Computed values

PET-OMAD-S (machine-learned potential) predicts that TiGe [P4/mmm] (remark: doubtful: the cell is unstable against strain in DFT) has a C11 of 195.6 GPa, a C12 of 37.78 GPa, a C13 of 122.9 GPa, a C33 of 177.9 GPa and a C44 of 58.31 GPa.

DFT-HSE06 predicts that KAuSe [Cmcm] has a crystallographic density D_x of 5.519 g cm⁻³, an average nearest-neighbor distance of 2.734 Å, an a of 6.582 Å, a b-axis lattice constant of 8.139 Å and a K-site bond length averaged over the 13 nearest neighbours of 3.735 Å. In the lab, it shows a = 6.494, b = 8.107, c = 6.672 Å (diffraction, on the paper's own axes).

r2SCAN+U+rVV10 predicts that triclinic Cu(H3PO4)2(H2PO4)2 [P-1] has a H–O nearest-neighbor distance of 0.98 Å, a P–O nearest-neighbor distance of 1.51 Å and a Cu–O nearest-neighbor distance of 1.94 Å.

HSE06+D3 gives monoclinic PtGa2SiS6 [P2_1/c] an atomic volume of 19.7 Å³/atom.

DFT-r2SCAN gives orthorhombic KH2PO4 [Fdd2] a maximum e_33 over all directions of 0.08 C m⁻², a maximum longitudinal piezoelectric strain coefficient of 2.1 pC/N, a maximum shear piezoelectric charge constant of 3.0 pC/N, an unsigned hydrostatic piezo coefficient d_h of 1.2 pC/N, a maximum longitudinal g coefficient of 51.8 mV m/N and a square of the maximum thickness-mode electromechanical coupling factor of 0.2 %.

DFT (LDA) predicts that tetragonal Ga2SnTe [I-42d] has an atomic volume of 29.1 Å³/atom.

DFT-r2SCAN gives Nb on Zr's site next to interstitial H in monoclinic ZrO2 [P21/c] an association energy ((Nb_{Zr}–H_{i})•• formed from Nb_{Zr}• + H_{i}•, energy cost of separating the pair) of -0.11 eV, an association energy ((Nb_{Zr}–H_{i})• formed from Nb_{Zr}× + H_{i}•, energy cost of separating the pair) of 0.09 eV, an association energy ((Nb_{Zr}–H_{i})× formed from Nb_{Zr}• + H_{i}′, energy cost of separating the pair) of 0.63 eV, an association energy ((Nb_{Zr}–H_{i})′ formed from Nb_{Zr}× + H_{i}′, energy cost of separating the pair) of 0.28 eV and an association energy ((Nb_{Zr}–H_{i})′′ formed from Nb_{Zr}′ + H_{i}′, energy cost of separating the pair) of -0.07 eV.

r2SCAN + spin-orbit coupling predicts that rhombohedral Ca2Pd3Ge [R-3m] (remark: The undoped crystal's own electrons and holes change the coefficient by 10 μV/K or more up to 10²¹ per cm³ at 300 K, up to 10²¹ at 600 K and up to 10²¹ at 900 K, and the second set's often at heavier doping and lower temperature too. Those values, of which some even have their sign reversed, hang on the overlap, and on giving electrons and holes the same relaxation time) has an electrical conductivity per relaxation time σ/τ of the undoped material at 300 K of 350 ×10¹⁸ per Ω m s, an electrical conductivity per relaxation time σ/τ of the undoped material at 600 K of 350 ×10¹⁸ per Ω m s and an electrical conductivity per relaxation time σ/τ of the undoped material at 900 K of 360 ×10¹⁸ per Ω m s.

r2SCAN+rVV10 predicts that PbSn5Cl12 [C2/m] has an electric field gradient V_zz at Pb of 11.8 ×10²¹ V/m² and a Pb quadrupolar asymmetry parameter η_Q of 0.00.

DFT-r2SCAN gives the 193Ir Mössbauer effect in orthorhombic Ir6Zn5Si [Immm] a mean isomer shift δ with respect to metallic iridium of -1.09 mm/s.

DFT-r2SCAN gives LaNi3PdB [P6/mmm] a mean Bader atomic volume of lanthanum of 19.3 Å^3, a mean Bader atomic volume of nickel of 12.6 Å^3, a mean Bader atomic volume of palladium of 17.8 Å^3 and a mean Bader atomic volume of boron of 7.8 Å^3.

DFT-r2SCAN gives monoclinic NiPtGe2 [P2_1/m] a 3d orbital population per Ni atom (occupied states) of 8.9, a Ni 3d-band center vs. E_F (occupied states) of -2.41 eV, a 5d orbital population per Pt atom (occupied states) of 8.9, a Pt 5d-band center vs. E_F (occupied states) of -4.36 eV, a 4s orbital population per Ge atom (occupied states) of 1.5 and a Ge 4s-band center vs. E_F (occupied states) of -9.28 eV.

r2SCAN with HSE06's shift predicts that amorphous Sb59Te30S11 (remark: a learned potential made the glass) has an index of refraction at 1550 nm of 5.625.

r2SCAN with independent particles and HSE06's gap, at long wavelengths gives orthorhombic SrZrO3 [Pnma] (gap: HSE06, wavelength: 589, thickness: 500) an independent-particle refractive index in the long-wavelength limit of 1.982 and an IPA birefringence Δn(0) in the static limit of 0.010.

r2SCAN+rVV10 predicts that monoclinic CaY2ScBi4 [P2/m] has a reflectivity (450 nm) of 40 %, a reflectivity (550 nm) of 35 %, a reflectivity (633 nm) of 38 % and a reflectivity (650 nm) of 38 %.

DFT-r2SCAN gives cubic MgCu2 [Fd-3m] a net spin moment of 0.00 μB/atom.